DFT results

With r2SCAN + spin-orbit coupling, we obtain for AsAuK2S4 (P21/m, No. 11) a valence-band spin splitting of 0.00 meV, a valence-band spin-splitting constant of 0.00 eV Å, a conduction band spin-splitting energy of 0.00 meV and a conduction-band spin-splitting coefficient α of 0.00 eV Å.
With DFT (r2SCAN), we obtain for CoSc3Zr (C2/m, No. 12) a 3d-projected electron count per Sc site in the occupied bands of 1.9, a DOS-weighted average of E − EF over occupied Sc 3d states of -1.32 eV, a 4d-projected electron count per Zr site in the occupied bands of 3.3, a DOS-weighted average of E − EF over occupied Zr 4d states of -1.03 eV, a 3d-projected electron count per Co site in the occupied bands of 7.9 and a DOS-weighted average of E − EF over occupied Co 3d states of -2.04 eV.
With DFT (r2SCAN), we obtain for AlC2LiN4 (Pbcn, No. 60) (remark: without LO-TO splitting) an ω_max(Γ) of 2315 cm^-1.
Calculations on W on Tb's site in Tb3WO6(BO3) (P63) with r2SCAN with HSE06 band edges yield a number of unpaired electrons outside 4f shells in charge state +3 of 0.00, a number of unpaired electrons outside 4f shells in charge state +2 of 1, a number of unpaired electrons outside 4f shells in charge state +1 of 2, a number of unpaired electrons outside 4f shells in charge state 0 of 3 and a number of unpaired electrons outside 4f shells in charge state -2 of 1.
With B3LYP, we obtain for NdPt2 (Fd-3m) a formation energy from the elements of -1.22 eV per atom. In experiments on NdPt2 (Fd-3m), the formation enthalpy is -293.8 kJ/mol, or -1.015 eV/atom (powder, direct synthesis calorimetry).
Calculations on an yttrium dopant on a titanium site (Y_Ti) (10-fold site) in NiPtSi2Ti2 (R3m, No. 160) (substituted fraction x = 1/8) with hybrid DFT (HSE06) yield a theoretical largest gap near EF of 1.190 eV and a theoretical energy gap between occupied and unoccupied states of 0.000 eV.
With r2SCAN+rVV10, we obtain for C3H10ClNO3 (P212121, No. 19) a 2p-projected electron count per N site in the occupied bands of 3.9, a barycentre of the filled part of the N 2p band referenced to the valence band edge Ev of -6.47 eV, a 3p-projected electron count per Cl site in the occupied bands of 5.6 and a barycentre of the filled part of the Cl 3p band referenced to the valence band edge Ev of -0.46 eV.
With PBEsol with the coupling to phonons, we obtain for TaMo2S6 (P63/mcm) a Sommerfeld constant γ of 11.24 mJ/(mol K²).
With r2SCAN+rVV10 with HSE06 band edges, we obtain for a tin dopant on an arsenic site (Sn_As) in anorpiment (As2S3) (2i site at (0.06, 0.14, 0.33), under the growth conditions most favorable for the defect) a formation energy at the VBM for charge state +1 of 1.16 eV, a formation energy at the VBM for charge state 0 of 1.22 eV and a formation energy at the VBM for charge state -1 of 2.09 eV.
Calculations on PdSn3V12 (Pmmm, No. 47) with DFT (r2SCAN) yield a PDOS(EF) of vanadium 3d orbitals per eV per atom of V of 1.13, a PDOS(EF) of palladium 4d orbitals per eV per atom of Pd of 0.32, a PDOS(EF) of tin 5s orbitals per eV per atom of Sn of 0.013 and a PDOS(EF) of tin 5p orbitals per eV per atom of Sn of 0.17.
Calculations on Li on Mg's site in Sr2MgH6 (P-3m1) with DD-RSH-CAM yield a transition level ε(+/−) measured from the VBM of 2.02 eV and a transition level ε(+/−) measured down from the CBM of 2.55 eV.
With r2SCAN+U, we obtain for CuMnO14P4Ra2 (P1, No. 1) a molecular-field ordering temperature of 52 K, a Curie–Weiss temperature of -17 K, a spin wave (SW) bandwidth WSW of 31 meV, a max. magnon speed of 2.6 km s⁻¹ and a lowest magnon velocity of 0.11 km s⁻¹.
Calculations on NiCu4ZnAl2 (P4/mmm) with DFT (r2SCAN) yield an elastic constant C11 of 176 GPa, an elastic constant C12 of 129 GPa, an elastic constant C13 of 145 GPa, an elastic constant C33 of 168 GPa, an elastic constant C44 of 93.5 GPa and an elastic constant C66 of 102 GPa.
Calculations on AlGaMn2N (P4/mmm, No. 123) with hybrid DFT (HSE06) yield a theoretical band gap of 0.00 eV.
Calculations on a tin dopant on an indium site (Sn_In) in CuInMg2S4 (I-42m, No. 121) with r2SCAN with HSE06 band edges yield a free-to-bound emission linewidth at 300 K (hole capture in charge state 0) of 0.41 eV.
With hybrid DFT (HSE06), we obtain for Fr2HgF5 (P4/mmm) a maximum absolute local magnetic moment on Hg (atomic-sphere integration) of 0.35 μ_B and a maximum absolute local magnetic moment on F (atomic-sphere integration) of 0.17 μ_B.